At the r2SCAN+rVV10 level, NaTe₄Y₃ (No. 65) shows an E_hull of 6 meV per atom, an E_coh per atom of 4.59 eV atom⁻¹, a DOS at E_F of 0.38 per eV per atom, a γ_bare of 7.12 mJ/(mol K²), a D_calc of 5.65 g/cm³ and a SOC-corrected formation energy of -1.563 eV atom⁻¹. At the DFT (r2SCAN) level, Ge₂MgSrZn₂ (No. 164) shows an E_hull of 43 meV per atom, an E_coh per atom of 2.75 eV atom⁻¹, a DOS at E_F of 0.12 per eV per atom, a γ_bare of 1.68 mJ/(mol K²) and a D_calc of 5.17 g/cm³. According to DFT (r2SCAN), La₄N₈Pa₃Zr (No. 166) has an E_hull of 5 meV per atom, an E_coh per atom of 6.69 eV atom⁻¹, a DOS at E_F of 0.40 per eV per atom, a γ_bare of 15.2 mJ/(mol K²), a D_calc of 9.34 g/cm³ and a SOC-corrected formation energy of -1.775 eV atom⁻¹. At the DFT (r2SCAN) level, Co₂Dy₆Ga (No. 71) shows an E_hull of 12 meV per atom, a DOS at E_F of 0.58 per eV per atom, a γ_bare of 12.24 mJ/(mol K²), a D_calc of 8.97 g/cm³ and a net magnetic moment excluding 4f moments of 0.00 μB per formula unit. According to DFT (r2SCAN), Ni₂SnTi (No. 194) has an E_hull of 96 meV per atom, an E_coh per atom of 4.70 eV atom⁻¹, a DOS at E_F of 0.79 per eV per atom, a γ_bare of 7.48 mJ/(mol K²), a D_calc of 8.11 g/cm³ and a SOC-corrected formation energy of -0.388 eV atom⁻¹. Measurements on Ni2SnTi (Fm-3m) find a formation enthalpy of -187 kJ/mol (298 K, direct reaction calorimetry). Measurements on Ni2SnTi (AlCu2Mn type, Fm-3m) find a density of 8.35 g/cm³ (powder, X-ray density). Measurements on Ni2SnTi (Heusler, Fm-3m) find a Sommerfeld coefficient of 6.88 mJ/(mol K²). At the r2SCAN+rVV10 level, Bi₄Pt₂Sr₃ (No. 12) shows an E_hull of 68 meV per atom, an E_coh per atom of 3.90 eV atom⁻¹, a DOS at E_F of 0.32 per eV per atom, a γ_bare of 6.84 mJ/(mol K²), a D_calc of 9.39 g/cm³ and a SOC-corrected formation energy of -0.712 eV atom⁻¹. At the DFT (r2SCAN) level, Al₃CuZr₁₂ (No. 123) shows an E_hull of 39 meV per atom, an E_coh per atom of 5.40 eV atom⁻¹, a DOS at E_F of 0.92 per eV per atom, a γ_bare of 34.7 mJ/(mol K²) and a D_calc of 6.21 g/cm³. According to DFT (r2SCAN), Ag₄Au₃Mn (No. 12) has an E_hull of 85 meV per atom, an E_coh per atom of 3.18 eV atom⁻¹, a DOS at E_F of 0.35 per eV per atom, a γ_bare of 6.48 mJ/(mol K²), a D_calc of 13.02 g/cm³ and a SOC-corrected formation energy of -0.063 eV atom⁻¹. At the DFT (r2SCAN) level, P₃Ru₄Y (No. 123) shows an E_hull of 49 meV per atom, an E_coh per atom of 5.81 eV atom⁻¹, a DOS at E_F of 0.53 per eV per atom, a γ_bare of 10.00 mJ/(mol K²) and a D_calc of 8.10 g/cm³. At the DFT (r2SCAN) level, Li2RhGe2 (R-3m) shows an E_hull of 0.0 meV per atom, an E_coh per atom of 3.76 eV atom⁻¹, a DOS at E_F of 0.25 per eV per atom, a γ_bare of 2.95 mJ/(mol K²) and a D_calc of 6.38 g/cm³. At the DFT (r2SCAN) level, Al₃CoIr₂Zr₃ (No. 189) shows an E_hull of 55 meV per atom, an E_coh per atom of 6.03 eV atom⁻¹, a DOS at E_F of 0.44 per eV per atom, a γ_bare of 9.27 mJ/(mol K²), a D_calc of 8.78 g/cm³ and a SOC-corrected formation energy of -0.832 eV atom⁻¹. At the DFT (r2SCAN) level, InMg₆Sn (No. 187) shows an E_hull of 42 meV per atom, an E_coh per atom of 2.10 eV atom⁻¹, a DOS at E_F of 0.34 per eV per atom, a γ_bare of 6.40 mJ/(mol K²), a D_calc of 3.55 g/cm³ and a SOC-corrected formation energy of -0.112 eV atom⁻¹. At the DFT (r2SCAN) level, CuMgNi (No. 74) shows an E_hull of 14 meV per atom, an E_coh per atom of 3.55 eV atom⁻¹, a DOS at E_F of 0.53 per eV per atom, a γ_bare of 3.72 mJ/(mol K²) and a D_calc of 6.06 g/cm³. At the DFT (r2SCAN) level, Ca₈Si₁₁ (No. 44) shows an E_hull of 33 meV per atom, an E_coh per atom of 4.07 eV atom⁻¹, a DOS at E_F of 0.39 per eV per atom, a γ_bare of 17.5 mJ/(mol K²) and a D_calc of 2.46 g/cm³. According to r2SCAN+rVV10, InLa₂Te (No. 47) has an E_hull of 102 meV per atom, an E_coh per atom of 4.56 eV atom⁻¹, a DOS at E_F of 0.69 per eV per atom, a γ_bare of 6.48 mJ/(mol K²), a D_calc of 6.28 g/cm³ and a SOC-corrected formation energy of -1.158 eV atom⁻¹. At the DFT (r2SCAN) level, Pd2AgB (R3m) shows an E_hull of 64 meV per atom, an E_coh per atom of 4.46 eV atom⁻¹, a DOS at E_F of 0.22 per eV per atom, a γ_bare of 2.08 mJ/(mol K²) and a D_calc of 9.77 g/cm³. According to DFT (r2SCAN), Co₈Hf₂NbSc (No. 160) has an E_hull of 43 meV per atom, an E_coh per atom of 5.29 eV atom⁻¹, a DOS at E_F of 0.70 per eV per atom, a γ_bare of 19.8 mJ/(mol K²), a D_calc of 9.96 g/cm³ and a SOC-corrected formation energy of -0.206 eV atom⁻¹. According to DFT (r2SCAN), Mg2Pd6Pt (P42/mnm) has an E_hull of 4 meV per atom, an E_coh per atom of 4.19 eV atom⁻¹, a DOS at E_F of 0.87 per eV per atom, a γ_bare of 18.45 mJ/(mol K²), a D_calc of 10.72 g/cm³ and a SOC-corrected formation energy of -0.437 eV atom⁻¹. At the DFT (r2SCAN) level, Au₃Ga₂Mg₃ (No. 12) shows an E_hull of 82 meV per atom, an E_coh per atom of 3.04 eV atom⁻¹, a DOS at E_F of 0.32 per eV per atom, a γ_bare of 5.92 mJ/(mol K²), a D_calc of 9.45 g/cm³ and a SOC-corrected formation energy of -0.414 eV atom⁻¹. At the DFT (r2SCAN) level, FeTa₅ (No. 12) shows an E_hull of 55 meV per atom, an E_coh per atom of 7.39 eV atom⁻¹, a DOS at E_F of 0.83 per eV per atom, a γ_bare of 11.70 mJ/(mol K²), a D_calc of 15.78 g/cm³ and a SOC-corrected formation energy of 0.011 eV atom⁻¹. At the DFT (r2SCAN) level, Ce₂Na₃PaS₆ (No. 12) shows an E_hull of 32 meV per atom, an E_coh per atom of 4.89 eV atom⁻¹, a DOS at E_F of 0.50 per eV per atom, a γ_bare of 14.2 mJ/(mol K²), a D_calc of 4.37 g/cm³ and a SOC-corrected formation energy of -1.931 eV atom⁻¹. At the r2SCAN+rVV10 level, Sc12Ir3Br16 (P-1) shows an E_hull of 0.0 meV per atom, an E_coh per atom of 4.77 eV atom⁻¹, a DOS at E_F of 0.28 per eV per atom, a γ_bare of 20.5 mJ/(mol K²), a D_calc of 4.64 g/cm³ and a SOC-corrected formation energy of -1.636 eV atom⁻¹. According to DFT (r2SCAN), FeZn₃ (No. 194) has an E_hull of 24 meV per atom, an E_coh per atom of 2.27 eV atom⁻¹, a DOS at E_F of 0.31 per eV per atom, a γ_bare of 2.96 mJ/(mol K²) and a D_calc of 7.98 g/cm³. According to DFT (r2SCAN), Fe₂NbRu (No. 216) has an E_hull of 69 meV per atom, an E_coh per atom of 5.60 eV atom⁻¹, a DOS at E_F of 0.36 per eV per atom, a γ_bare of 3.40 mJ/(mol K²) and a D_calc of 9.18 g/cm³.